[r2SCAN] Ac₃YO₆ (R3̄, No. 148): calculated bandgap energy = 3.65 eV
[HSE06] NH₄FeMo₂O₈ (Pnma, No. 62): calculated bandgap energy = 3.83 eV
[HSE06] Tl₄SrBaSe₄ (P2/m, No. 10), keeping the BaSrTl₄S₄ lattice: calculated bandgap energy = 1.63 eV
[AK13] CsRbLi2I4 (Imm2): calculated bandgap energy = 6.82 eV
[r2SCAN+rVV10] AlZn₂CuS₄ (I4̄2m, No. 121): calculated bandgap energy = 2.21 eV
[r2SCAN] AuZrMgLi (F4̄3m, No. 216): calculated bandgap energy = 0.49 eV
[r2SCAN50] CdK₂Ge (Cmcm, No. 63), under 3 GPa: calculated bandgap energy = 2.03 eV
[vdW-DF3-opt1] TiSi₂C₃(112̄0) (P3m1, No. 156), film 7.8 angstroms in thickness: calculated bandgap energy = 0.56 eV
[HSE06] BeTe0.246Se0.754 (F-43m), random alloy: calculated bandgap energy = 3.07 eV
[r2SCAN] CuK₄CsO₂Se (P4/mmm, No. 123), under uniaxial strain of +1.5% in the [001] direction: calculated bandgap energy = 1.41 eV
[HSE06] RhPtAgAl (F-43m), at 15 GPa: calculated bandgap energy = 0.00 eV
[rMS-RPBEl] Ga₂Au₂Y (I4/mmm, No. 139): calculated bandgap energy = 0.00 eV
[HSE06] CuGaGeSiAs4 (I-4): calculated bandgap energy = 1.09 eV
[evGW0@r2SCAN] NbTaLa₂O₈ (C2, No. 5), (100) in-plane biaxial strain of +0.8%: calculated bandgap energy = 5.98 eV
[DD-r2SCANH with spin-orbit coupling] AlMgLa₃S₇ (P6₃, No. 173): calculated bandgap energy = 3.75 eV
[HSE06] ScPdCuO₄ (Imma, No. 74): calculated bandgap energy = 0.87 eV
[HSE06] Be₂Si₃O₈ (C2, No. 5): calculated bandgap energy = 7.53 eV
[r2SCAN] Pt₃SmB (P4mm, No. 99) (remark: 4f levels left out): calculated bandgap energy = 0.00 eV
[r2SCAN] VTi₂Sb (P4₂/mmc, No. 131): calculated bandgap energy = 0.00 eV
[HSE06] SnZnPb₂Se₄ (P2/m, No. 10), keeping the Pb₂CdSnSe₄ lattice: calculated bandgap energy = 0.00 eV
[PBEsol] Cd₂Pb₄TeSSe₄ (C2, No. 5), (100) in-plane biaxial strain of +0.8%: calculated bandgap energy = 0.15 eV
[r2SCAN+rVV10] Ru2Mo2Si3Ge (P4mm): calculated bandgap energy = 0.00 eV
[r2SCAN] Zn₄CaSr (F4̄3m, No. 216): calculated bandgap energy = 0.00 eV
[r2SCAN] TmBa₂O₃F (P4/nmm, No. 129) (remark: 4f levels left out): calculated bandgap energy = 3.92 eV
[r2SCAN] Sn₂Au₇Cs₄ (R3̄m, No. 166): calculated bandgap energy = 0.00 eV
[an optimally tuned hybrid] BeO (P6₃mc, No. 186): calculated bandgap energy = 11.39 eV; vs experiment: BeO (wurtzite, P63mc): band gap 10.6 eV
[HSE06] C₁₆H₁₆N₂O₂S (P1̄, No. 2): calculated bandgap energy = 3.20 eV
[PBEsol+SOC] ZnPtRhNb (F222, No. 22): calculated bandgap energy = 0.00 eV
[r2SCAN] CdMoTeO6 (P-421m): calculated bandgap energy = 3.53 eV; vs experiment: band gap 3.59 eV (tetragonal)
[HSE06+D3(BJ)] alpha-tetrathiafulvalene (C₆H₄S₄) (P2₁/c, No. 14): calculated bandgap energy = 2.19 eV
[r2SCAN] GeNbSi₂C₃Sn (Cm, No. 8): calculated bandgap energy = 0.00 eV
[HSE06] HfNbO4 (I-4m2), at 8 GPa: calculated bandgap energy = 0.00 eV